Computed values

In the lab, MoTe2 (2H, P63/mmc) shows a work function of 4.8 eV ((001) face, 300 K, photoelectron spectroscopy). We ran GGA-PBE on the (001) surface of MoTe2 (Pa-3) (6.8 Å film) (remark: doubtful: the cells may differ in a second way, such as a distortion that only some of them made, so their differences needn't come from the stated change) and found that its workfunction is 4.32 eV.
We ran GGA-PBEsol on a (1 0 0)-oriented surface of NiPdGeSi (Pmn2_1, #31) (10.0 Å film) and found that its workfunction is 4.66 eV.
We ran GGA-PBE on a (1 1 0)-oriented surface of LiCs4SiO4 (P-1, #2) and found that its workfunction is 1.82 eV.
We ran r²SCAN on a (1 1 2)-oriented surface of AuIr5Hf2 (P4/mmm, #123) and found that its workfunction is 4.95 eV.
We ran r²SCAN on a (1 0 0)-oriented surface of Rh2CaB2 (Fddd, #70) and found that its workfunction is 3.86 eV.
When a (0 1 0)-oriented surface of Nb2As3P (Cm, #8) (6.7 Å film) is calculated with r²SCAN+D3(BJ) (remark: doubtful), the workfunction is 4.60 eV.
When a (11-20)-oriented surface of PtCoSi4 (R-3m, #166) (5.8 Å film) is calculated with DFT-LDA, the workfunction is 5.12 eV.
We ran GGA-PBE on the (100) surface of PaC (Fm-3m) and found that its workfunction is 2.18 eV.
When the (100) surface of CeRu2OsB2 (Cmmm) is calculated with r²SCAN+rVV10, the workfunction is 4.12 eV.
When the (20-21) surface of ThSi2 (P6/mmm) is calculated with r²SCAN+rVV10, the workfunction is 3.96 eV.
When a (1 1 1)-oriented surface of RhMoZr2 (Fm-3m, #225) is calculated with r²SCAN+rVV10, the workfunction is 3.93 eV.
When a (1 1 0)-oriented surface of Heusler AlCu2Sc is calculated with r²SCAN+rVV10, the workfunction is 3.91 eV.
We ran GGA-PBE on the (100) surface of Ti2NbN3 (C2/m) (6.5 Å film) and found that its workfunction is 2.72 eV.
When a (1 0 1)-oriented surface of AuBa (Pnma, #62) is calculated with GGA-PBE, the workfunction is 2.21 eV.
We ran r²SCAN on a (1 1 0)-oriented surface of Ga4Ta (Im-3m, #229) and found that its workfunction is 4.08 eV.
When a (11-22)-oriented surface of Ga4Nb5 (P6_3/mcm, #193) is calculated with r²SCAN, the workfunction is 4.37 eV.